Computed values

compound	symmetry	system	theory	remark	result	lab value
Al3 Ga1 Nb4 Ru4 Ti4	P-43m, cubic	-	PET-OMat-S (machine-learned potential)	-	lowest optical phonon at the zone centre (negative if imaginary) 99.84 cm⁻¹	-
C15 ZrMo2	Fd-3m, cubic	-	r2SCAN0	-	net magnetic moment 0.05 μB/atom	-
Ir3 V2	I4/mmm, tetragonal	-	LDA	-	volume 13.7 Å³/atom	-
Mn2FeSi	F-43m	-	r²SCAN	-	elastic constant (C11) 207 GPa; elastic constant (C12) 101 GPa; elastic constant (C44) 153 GPa	-
Cl6 In1 Li1 V1	P-31c, trigonal	-	r2SCAN+U	-	energy above hull 12 meV/atom; density 3.13 g/cm³	-
Ca1 Fe6 Ge6	P6/mmm, hexagonal	-	PBEsol	doubtful	density of states within about 0.4 eV of the Fermi level 0.740 states/eV per atom; largest spin moment on one atom 1.573 μB	-
Bi1 Te4 Y5	I4/mmm, tetragonal	-	r2SCAN+rVV10	-	nearest neighbours (Y–Te) 3.05 Å; nearest neighbours (Y–Bi) 3.09 Å	-
Cu2 Ga2 S3 Se1	C2, monoclinic	Cu on the Ga site (Cu_Ga)	HSE06	-	transition level above valence band (-1/-2) 0.95 eV; transition level below conduction band (-1/-2) 0.98 eV	-
Au4 Ba2 Ga1 In2 Zn1	C222, orthorhombic	biaxially strained by +2% in the (001) plane	optB88-vdW	-	energy relative to the unstrained cell 4.474 meV/atom; mean in-plane stress, positive in tension 1.508 GPa	-
K2(PF6)F2	C2/m	-	r²SCAN	-	energy above hull 38 meV/atom; cohesive energy 3.82 eV/atom; density 2.44 g/cm³	-
Rb3Nb(O2)4 (rubidium tetraperoxoniobate)	I-42m, tetragonal	-	r2SCAN+rVV10	-	shear modulus 17 GPa; Young's modulus 46 GPa	-
Cu1 La1 O3	P2_1/c, monoclinic	-	r²SCAN	-	computed least direct gap 1.25 eV	-
In2 Mo1 O6	Pbcn, orthorhombic	-	r2SCAN+rVV10	-	density 6.50 g/cm³; cohesive energy 5.13 eV/atom	-
Lu2 Re1 Ru3	P6_3/mmc, hexagonal	(10-11) surface plane	r²SCAN	-	work function 3.37 eV	-
rock-salt lead polonide	-	-	HSE06+D3	-	volume 34.4 Å³/atom	volume = 35.77 Å³/atom (diffraction)
Ga4 Mg1 Ni1	Cmcm, orthorhombic	-	r²SCAN	-	shear modulus 34.9 GPa; Young's modulus 92.2 GPa; Poisson ratio 0.32; density 6.24 g/cm³; hydrostatic bulk modulus 85.8 GPa; universal anisotropy index 1.1	-